Mg3HgTe4 (space group P-43m) by r2SCAN+rVV10 → static εr 10.0
HgCdTe2 (space group #115) by r2SCAN and r2SCAN+rVV10 → static εr 16.9
strontium zincate (SrZnO2) (space group #166), ε_biax = -1% in the (10-10) plane by r2SCAN+D4 → static εr 6.4
CsGdS2 (space group R-3m) by r2SCAN+rVV10 and HSE06 → static εr 11.7
HfSn(BO3)2 (space group R-3) by r2SCAN → static εr 73.8
GeSi3C4 (space group #115), uniaxial [001] strain of -1.5% by PBEsol → static εr 10.6
Cs2KLa3Te5Se (space group #1) by PBEsol → static εr 13.3
Cs2CaCl4 (space group #139) by r2SCAN+D3(BJ) → static εr 7.2
V(BF4)2 (space group #12) by r2SCAN+U+rVV10 and HSE06 → static εr 3.4
CuCdAlTe3 (space group #8) by r2SCAN (remark: doubtful) → static εr 10.8
sodium tetrachlorocobaltate(II) (Na2CoCl4) (space group #62) by r2SCAN+U and HSE06 → static εr 4.6
α-germanium(II) sulfide by HSE06+D3 (remark: D3 may have made this false) → static εr 17.4 [observed: static permittivity = 25.1 (along c)]
γ-calcium metaphosphate by r2SCAN → static εr 6.0
Al4GaN5 (space group Immm), -2.4% biaxial strain in the (001) plane by r2SCAN+D4 → static εr 18.2
chalcopyrite lithium indium ditelluride (space group #122) by r2SCAN and r2SCAN+rVV10 → static εr 9.0 [observed: static permittivity = 7.9 (tetragonal)]
KSnP (space group R3m) by PBEsol (remark: doubtful) → static εr 12.1
AgVP2O7 (space group #14) by r2SCAN+U and HSE06 → static εr 8.8
Ba3Ca2SnS6 (space group #5), cell parameters taken from Ba3Pb2SnS6 by PBEsol → static εr 24.3
AgBC4P4 (space group #215) by PBEsol → static εr 4.1
Sc2Ga2AlN5 (space group #160) by r2SCAN → static εr 40.8
RbCdYF6 (space group #149), cell parameters taken from RbCdBiF6 by PBEsol → static εr 6.4
LiEuPS4 (space group #142) by r2SCAN and HSE06 → static εr 7.0
NaAg3ZrSe4 (space group #215) by PBEsol → static εr 7.4
HgCd3S4 (space group P-43m) by r2SCAN and r2SCAN+rVV10 → static εr 11.4